First-principles data

r2SCAN meta-GGA gives monoclinic CaCuSr (P2<sub>1</sub>/m, monoclinic) a formation energy of 0.06 eV/atom.

HSE06 hybrid DFT gives tetragonal Cd<sub>2</sub>InNaTe<sub>4</sub> (I-42m, tetragonal) a formation energy of -0.65 eV/atom.

r2SCAN meta-GGA gives orthorhombic BiO<sub>12</sub>Pa<sub>3</sub>Y<sub>2</sub> (Cmmm, orthorhombic) a formation energy of -3.62 eV/atom.

r2SCAN+U predicts that ilmenite-type MnO<sub>3</sub>V (P-1, triclinic) has a formation energy of -2.33 eV/atom.

r2SCAN meta-GGA predicts that BaRhO3 (R-3c) has a formation energy of -1.76 eV/atom.

r2SCAN meta-GGA gives tetragonal B<sub>4</sub>MnNO<sub>6</sub> (I-4m2, tetragonal) a formation energy of -2.23 eV/atom.

DFT (PBEsol) predicts that orthorhombic ordered Zr<sub>0.5</sub>Ti<sub>0.5</sub>O<sub>2</sub> (Pmn2<sub>1</sub>, orthorhombic) (remark: doubtful: it includes the strain energy of another functional's geometry) has a formation energy of -3.21 eV/atom. As measured, ZrTiO4 (alloy, Pbcn) has a formation enthalpy of -2024 kJ/mol (298 K, oxide-melt solution calorimetry).

MACE-MPA-0+D3(BJ) (machine-learned potential) gives Al2InGa9Se3S9 (P31m) a formation energy of -0.72 eV/atom.

r2SCAN+rVV10 predicts that orthorhombic F<sub>4</sub>O<sub>2</sub>V<sub>3</sub> (Pmn2<sub>1</sub>, orthorhombic) has a formation energy of -3.03 eV/atom.

revPBE predicts that hexagonal CaPt<sub>5</sub> (P6/mmm, hexagonal) has a formation energy of -0.52 eV/atom.

r2SCAN+rVV10 predicts that CsBa3PbBi (Pmc21) has a formation energy of -0.81 eV/atom.

r2SCAN+rVV10 gives BaRuSi (P4/nmm) a formation energy of -0.61 eV/atom.

r2SCAN+U gives monoclinic ClMgO<sub>2</sub>Sc (P2/m, monoclinic) a formation energy of -3.13 eV/atom.

r2SCAN meta-GGA predicts that CsNaSn2 (P21/c) (no spin) has a formation energy of -0.36 eV/atom.

r2SCAN meta-GGA gives monoclinic LiMn<sub>2</sub>SSe<sub>2</sub> (Cc, monoclinic) a formation energy of -0.97 eV/atom.

r2SCAN+rVV10 gives monoclinic F<sub>5</sub>RbSn<sub>2</sub> (P2<sub>1</sub>/m, monoclinic) a formation energy of -2.59 eV/atom.

r2SCAN+U gives triclinic Fe<sub>3</sub>Na<sub>5</sub>O<sub>8</sub> (P-1, triclinic) a formation energy of -1.64 eV/atom.

DFT (PBE) predicts that monoclinic O<sub>7</sub>S<sub>2</sub>Sr (C2/c, monoclinic) has a formation energy of -1.77 eV/atom.

optB86b-vdW gives tetragonal Cl<sub>4</sub>K<sub>2</sub>Mg (I4/mmm, tetragonal) a formation energy of -2.15 eV/atom.

r2SCAN meta-GGA predicts that trigonal HfN<sub>4</sub>ScTi<sub>2</sub> (P3m1, trigonal) has a formation energy of -1.99 eV/atom.

HSE06 hybrid DFT gives cubic HN<sub>3</sub>Sr<sub>3</sub>Th (Pm-3m, cubic) a formation energy of -0.92 eV/atom.

r2SCAN+rVV10 predicts that rhombohedral Cl<sub>6</sub>CuKPt (R3, rhombohedral) has a formation energy of -1.02 eV/atom.

r2SCAN meta-GGA gives orthorhombic Cu<sub>2</sub>IrOsZn<sub>4</sub> (Amm2, orthorhombic) a formation energy of -0.04 eV/atom.

DFT (PBEsol) gives tetragonal HSiZr<sub>2</sub> (I4/mcm, tetragonal) a formation energy of -0.87 eV/atom.

r2SCAN+rVV10 predicts that cubic KSbTe<sub>2</sub> (Fd-3m, cubic) has a formation energy of -0.58 eV/atom.

r2SCAN meta-GGA gives AlAsO4 (Cmmm) a formation energy of -2.17 eV/atom. In experiments on AlAsO4 (P3121), the formation enthalpy is -1431.1 kJ/mol, or -2.4721 eV/atom (298.15 K).

r2SCAN meta-GGA gives monoclinic IrNi<sub>2</sub>PdSi<sub>4</sub> (Pm, monoclinic) (remark: doubtful: it includes the strain energy of another functional's geometry) a formation energy of -0.54 eV/atom.

DFT (PBE) predicts that monoclinic Cs<sub>5</sub>Te<sub>3</sub>Tl (Cm, monoclinic) has a formation energy of -0.90 eV/atom.

DFT (PBE) gives monoclinic CuO<sub>7</sub>V<sub>3</sub> (C2, monoclinic) a formation energy of -2.06 eV/atom.

r2SCAN+rVV10 predicts that RbGaSnTe4 (I222) has a formation energy of -0.56 eV/atom.

r2SCAN+rVV10 gives trigonal Al<sub>6</sub>C<sub>5</sub>Mg<sub>3</sub>Pb<sub>2</sub> (P-3m1, trigonal) a formation energy of -0.16 eV/atom.

r2SCAN+U predicts that hexagonal Be<sub>2</sub>CrF<sub>7</sub> (P6<sub>3</sub>/mmc, hexagonal) has a formation energy of -3.30 eV/atom.